Simulation summary

PtSrSi$_3$ in #107
functional: r²SCAN
E$_{form}$: -0.69 eV per atom

V$_4$Ba$_3$O$_{13}$ in #15
functional: r2SCAN+D3
E$_{form}$: -2.95 eV per atom

NaPmIn2I6 in R3
functional: r2SCAN+rVV10
E$_{form}$: -1.11 eV per atom

LaGaPBi in #20
functional: HSE
remark: doubtful: it includes the strain energy of another functional's geometry
E$_{form}$: -0.78 eV per atom

Sn2Si5C in P3m1
functional: HSE
remark: doubtful: it includes the strain energy of another functional's geometry
E$_{form}$: 0.53 eV per atom

Zr5Sn3 in P63/mcm
functional: r²SCAN
E$_{form}$: -0.63 eV per atom
expt.: formation enthalpy -569.6 kJ/mol (direct synthesis calorimetry)

Ga$_6$IrSr in #123
functional: r²SCAN
E$_{form}$: -0.47 eV per atom

orthorhombic ZnSiN2 in Pna21
functional: SCAN
E$_{form}$: -0.96 eV per atom